{"formula": "tetragonal BaLu2ZnO5", "sg": "P4/mbm", "xc": "HSE06", "calculated band gap [eV]": 3.90}
{"formula": "Cu2Ga3Se4Br3", "sg": "Pm", "xc": "HSE06", "calculated band gap [eV]": 1.84}
{"formula": "triclinic CsSi4(SeH)3Se7", "sg": "P1", "xc": "r2SCAN+rVV10", "calculated band gap [eV]": 3.00}
{"formula": "fcc elemental silver", "xc": "TPSS", "calculated band gap [eV]": 0.00, "lab value": "band gap 0 eV (a metal, no gap)"}
{"formula": "trigonal InBPSb", "sg": "P3m1", "case": "(11-20) surface, 5.9 Å film", "xc": "HSE06@PBE", "calculated band gap [eV]": 0.76}
{"formula": "tetragonal Ca2Pt4CuSn", "sg": "I4/mmm", "case": "no spin", "xc": "r²SCAN", "calculated band gap [eV]": 0.00}
{"formula": "hexagonal RbSrAs", "sg": "P6_3/mmc", "xc": "HSE06", "calculated band gap [eV]": 1.36}
{"formula": "SnGeS2", "sg": "Cm", "case": "(010) surface, 7.9 Å film", "xc": "HSE03", "calculated band gap [eV]": 1.42}